Simulation summary

At the PET-OMAD-S+D3(BJ) (machine-learned potential) level, trigonal InGeBiS (P3m1) shows a stiffness matrix element C44 of 20.71 GPa and a Voigt-Reuss-Hill Poisson ratio ν_VRH of 0.295.
According to PET-OMat-S (machine-learned potential), tetragonal Nb2PtAu (I4/mmm) has a stiffness matrix element C44 of 118.1 GPa, a Voigt-Reuss-Hill Poisson ratio ν_VRH of 0.316, a longitudinal wave speed cL in a polycrystal of 4.650 km/s, an isotropic aggregate VS of 2.412 km/s and a Debye temperature (elastic) of 312.3 K.
According to SevenNet-0 (machine-learned potential), Ba2CdTe2F2 (P-4m2) has a stiffness matrix element C44 of 14.74 GPa, a Voigt-Reuss-Hill Poisson ratio ν_VRH of 0.331, a longitudinal wave speed cL in a polycrystal of 3.068 km/s, an isotropic aggregate VS of 1.543 km/s and a Debye temperature (elastic) of 166.9 K.
According to PET-OMat-S (machine-learned potential), rhombohedral Cd3MnSe4 (R3m) (remark: not the ground state) has a stiffness matrix element C44 of 12.83 GPa, a Voigt-Reuss-Hill Poisson ratio ν_VRH of 0.352, a longitudinal wave speed cL in a polycrystal of 3.572 km/s, an isotropic aggregate VS of 1.708 km/s and a Debye temperature (elastic) of 186.6 K.
According to DFT (PBEsol), rhombohedral ZnCd4S2Te3 (R3m) has a stiffness matrix element C44 of 13.43 GPa, a Voigt-Reuss-Hill Poisson ratio ν_VRH of 0.350, a longitudinal wave speed cL in a polycrystal of 3.570 km/s, an isotropic aggregate VS of 1.715 km/s and a Debye temperature (elastic) of 187.1 K.
At the DFT (PBEsol) level, cubic Ca2AgGa (Fm-3m) shows a stiffness matrix element C44 of 35.75 GPa, a Drude plasma energy ħω_p averaged over directions of 5.449 eV, a ρ0λ averaged over transport directions of 11.44 10⁻¹⁶ Ω m², a Voigt-Reuss-Hill Poisson ratio ν_VRH of 0.277, a longitudinal wave speed cL in a polycrystal of 4.041 km/s and an isotropic aggregate VS of 2.244 km/s.
According to MACE-MPA-0 (machine-learned potential), tetragonal AgZn2GaTe4 (I-42m) has a stiffness matrix element C44 of 23.90 GPa, a Voigt-Reuss-Hill Poisson ratio ν_VRH of 0.317, a longitudinal wave speed cL in a polycrystal of 3.385 km/s, an isotropic aggregate VS of 1.754 km/s and a Debye temperature (elastic) of 186.5 K.
At the PET-OMAD-S (machine-learned potential) level, tetragonal Y2ZnMg (P4/mmm) shows a stiffness matrix element C44 of 44.40 GPa, a highest zone-center phonon frequency of the computed cell of 219.9 cm⁻¹, a Voigt-Reuss-Hill Poisson ratio ν_VRH of 0.272, a longitudinal wave speed cL in a polycrystal of 4.277 km/s, an isotropic aggregate VS of 2.394 km/s and a Debye temperature (elastic) of 274.6 K.
At the PET-OMat-S (machine-learned potential) level, rhombohedral LaPdCuZn (R3m) shows a stiffness matrix element C44 of 20.92 GPa, a Voigt-Reuss-Hill Poisson ratio ν_VRH of 0.330, a longitudinal wave speed cL in a polycrystal of 3.730 km/s, an isotropic aggregate VS of 1.879 km/s and a Debye temperature (elastic) of 229.6 K.
At the PET-OMAD-S (machine-learned potential) level, 4H-SiC (P63mc) (P63mc starting geometry) shows a stiffness matrix element C44 of 148.3 GPa, a Voigt-Reuss-Hill Poisson ratio ν_VRH of 0.175, an estimated Vickers hardness (empirical correlation) of 26.71 GPa, a longitudinal wave speed cL in a polycrystal of 11.81 km/s, an isotropic aggregate VS of 7.416 km/s and a Debye temperature (elastic) of 1115 K. When it is measured, the C44 is 169 GPa (hexagonal (4H, 6H), single crystal, one value given for both 4H and 6H), the Poisson's ratio is 0.21 (4H, 298 K), the Knoop hardness is 24.47 GPa (4-layer polytype, ceramic, 300 g load, mixed 4H/6H, powder with 0.22 wt% O), the longitudinal speed of sound is 13.5 km/s (4H) and the Debye temperature is 1300 K (4H, 300 K). When SiC (phase not stated) is measured, the transverse speed of sound is 7700 m/s (ceramic, hot-pressed).
According to PET-OMAD-S (machine-learned potential), trigonal In3Ga2BP6 (P3m1) has a stiffness matrix element C44 of 31.67 GPa, a Voigt-Reuss-Hill Poisson ratio ν_VRH of 0.302, an estimated Vickers hardness (empirical correlation) of 5.119 GPa, a longitudinal wave speed cL in a polycrystal of 5.189 km/s, an isotropic aggregate VS of 2.765 km/s and a Debye temperature (elastic) of 332.1 K.
At the PET-OMat-S (machine-learned potential) level, tetragonal MgScAg2 (P4/mmm) (lattice parameters set to MgYAg2 values) shows a stiffness matrix element C44 of 25.75 GPa, a Voigt-Reuss-Hill Poisson ratio ν_VRH of 0.306, a longitudinal wave speed cL in a polycrystal of 3.514 km/s, an isotropic aggregate VS of 1.857 km/s and a Debye temperature (elastic) of 222.2 K.
According to MACE-MPA-0 (machine-learned potential), tetragonal Mg5Pd4Pt (P4/mmm) (remark: doubtful: it relaxed to a cell whose proportions differ from the given one's by over 8%) has a stiffness matrix element C44 of 59.16 GPa and a Voigt-Reuss-Hill Poisson ratio ν_VRH of 0.346.
At the SevenNet-0 (machine-learned potential) level, trigonal Co3CuIn2 (P3m1) shows a stiffness matrix element C44 of 38.17 GPa, a Voigt-Reuss-Hill Poisson ratio ν_VRH of 0.384, a longitudinal wave speed cL in a polycrystal of 4.688 km/s, an isotropic aggregate VS of 2.035 km/s and a Debye temperature (elastic) of 278.3 K.
At the HSE06 hybrid DFT level, tetragonal NbAu (P4/nmm) shows a stiffness matrix element C44 of 49.80 GPa.
According to MACE-MPA-0 (machine-learned potential), hexagonal Lu3Y2GaN6 (P-6m2) has a stiffness matrix element C44 of 84.40 GPa and a Voigt-Reuss-Hill Poisson ratio ν_VRH of 0.330.
According to PET-OMAD-S (machine-learned potential), trigonal Ga5Sc3N8 (P3m1) has a stiffness matrix element C44 of 51.82 GPa, a Voigt-Reuss-Hill Poisson ratio ν_VRH of 0.318, a longitudinal wave speed cL in a polycrystal of 7.059 km/s, an isotropic aggregate VS of 3.644 km/s and a Debye temperature (elastic) of 524.6 K.
According to r2SCAN meta-GGA, trigonal CoP2O6 (P-31m) (remark: not the ground state) has a stiffness matrix element C44 of 72.33 GPa, a highest spin moment of any atom of 2.738 μ_B, a Voigt-Reuss-Hill Poisson ratio ν_VRH of 0.263, a longitudinal wave speed cL in a polycrystal of 8.841 km/s, an isotropic aggregate VS of 5.015 km/s and a Debye temperature (elastic) of 810.0 K.
At the MACE-MPA-0 (machine-learned potential) level, tetragonal MgLa2CoAg (P4/mmm) shows a stiffness matrix element C44 of 14.01 GPa, a Voigt-Reuss-Hill Poisson ratio ν_VRH of 0.324, a longitudinal wave speed cL in a polycrystal of 3.216 km/s, an isotropic aggregate VS of 1.642 km/s and a Debye temperature (elastic) of 181.7 K.
According to EAM (force field), tetragonal FePd6Ni (P4/mmm) has a stiffness matrix element C44 of 81.18 GPa, a Voigt-Reuss-Hill Poisson ratio ν_VRH of 0.367, a longitudinal wave speed cL in a polycrystal of 4.874 km/s, an isotropic aggregate VS of 2.235 km/s and a Debye temperature (elastic) of 311.0 K.
At the SevenNet-l3i5 (machine-learned potential) level, V6AgSe8 (R-3) shows a stiffness matrix element C44 of 21.06 GPa, a Voigt-Reuss-Hill Poisson ratio ν_VRH of 0.367, a longitudinal wave speed cL in a polycrystal of 3.843 km/s, an isotropic aggregate VS of 1.760 km/s and a Debye temperature (elastic) of 218.3 K.
At the SevenNet-l3i5 (machine-learned potential) level, trigonal Nb3Co2PdSi3 (P3m1) shows a stiffness matrix element C44 of 47.65 GPa, a Voigt-Reuss-Hill Poisson ratio ν_VRH of 0.401, a longitudinal wave speed cL in a polycrystal of 5.422 km/s, an isotropic aggregate VS of 2.203 km/s and a Debye temperature (elastic) of 294.7 K.
At the PET-OMAD-S (machine-learned potential) level, scheelite-type BaWO4 (I41/a) shows a stiffness matrix element C44 of 26.13 GPa, a Voigt-Reuss-Hill Poisson ratio ν_VRH of 0.321, a longitudinal wave speed cL in a polycrystal of 3.796 km/s, an isotropic aggregate VS of 1.950 km/s and a Debye temperature (elastic) of 255.2 K.
According to MACE-MPA-0 (machine-learned potential), tetragonal LiZn2ScO4 (I-42m) has a stiffness matrix element C44 of 54.37 GPa and a Voigt-Reuss-Hill Poisson ratio ν_VRH of 0.328.
According to DFT (PBEsol), cubic Ti3Ir (Fm-3m) has a stiffness matrix element C44 of 70.90 GPa, a Voigt-Reuss-Hill Poisson ratio ν_VRH of 0.337, a longitudinal wave speed cL in a polycrystal of 5.417 km/s, an isotropic aggregate VS of 2.685 km/s and a Debye temperature (elastic) of 363.9 K. In the lab, Ti3Ir (Pm-3n) shows a Debye temperature of 238 K (calorimetric, specific heat).
At the EAM (force field) level, tetragonal Au4Ag (I4/mmm) shows a stiffness matrix element C44 of 44.78 GPa, a Voigt-Reuss-Hill Poisson ratio ν_VRH of 0.406, a longitudinal wave speed cL in a polycrystal of 3.278 km/s, an isotropic aggregate VS of 1.302 km/s and a Debye temperature (elastic) of 171.1 K.
According to SevenNet-0 (machine-learned potential), monoclinic Mg3Se2Te (Cm) has a stiffness matrix element C44 of 12.83 GPa, a Voigt-Reuss-Hill Poisson ratio ν_VRH of 0.327, a longitudinal wave speed cL in a polycrystal of 4.235 km/s, an isotropic aggregate VS of 2.148 km/s and a Debye temperature (elastic) of 232.7 K.
According to MACE-MPA-0 (machine-learned potential), tetragonal Cu2GaVS4 (I-4) has a stiffness matrix element C44 of 29.08 GPa, a Voigt-Reuss-Hill Poisson ratio ν_VRH of 0.365, a longitudinal wave speed cL in a polycrystal of 4.896 km/s, an isotropic aggregate VS of 2.256 km/s and a Debye temperature (elastic) of 282.6 K.
According to PET-OMAD-S (machine-learned potential), Zr4GaB (P4/mcc) has a stiffness matrix element C44 of 64.10 GPa, a Voigt-Reuss-Hill Poisson ratio ν_VRH of 0.311, a longitudinal wave speed cL in a polycrystal of 4.861 km/s, an isotropic aggregate VS of 2.544 km/s and a Debye temperature (elastic) of 324.5 K.
According to MACE-MPA-0 (machine-learned potential), rhombohedral Pb3SnO6 (R-3) has a stiffness matrix element C44 of 45.37 GPa, a Voigt-Reuss-Hill Poisson ratio ν_VRH of 0.277, a longitudinal wave speed cL in a polycrystal of 4.148 km/s, an isotropic aggregate VS of 2.304 km/s and a Debye temperature (elastic) of 309.3 K.
At the SevenNet-0 (machine-learned potential) level, hexagonal LaCu2Ga (P63/mmc) (remark: doubtful: it relaxed to a cell whose proportions differ from the given one's by over 8%) shows a stiffness matrix element C44 of 25.15 GPa, a Voigt-Reuss-Hill Poisson ratio ν_VRH of 0.384, a longitudinal wave speed cL in a polycrystal of 3.786 km/s, an isotropic aggregate VS of 1.643 km/s and a Debye temperature (elastic) of 206.2 K.
At the GFN1-xTB (tight binding) level, tetragonal SnSi4 (I41/amd) shows a stiffness matrix element C44 of 40.63 GPa, a Voigt-Reuss-Hill Poisson ratio ν_VRH of 0.310, an estimated Vickers hardness (empirical correlation) of 5.311 GPa, a longitudinal wave speed cL in a polycrystal of 6.275 km/s, an isotropic aggregate VS of 3.295 km/s and a Debye temperature (elastic) of 382.0 K.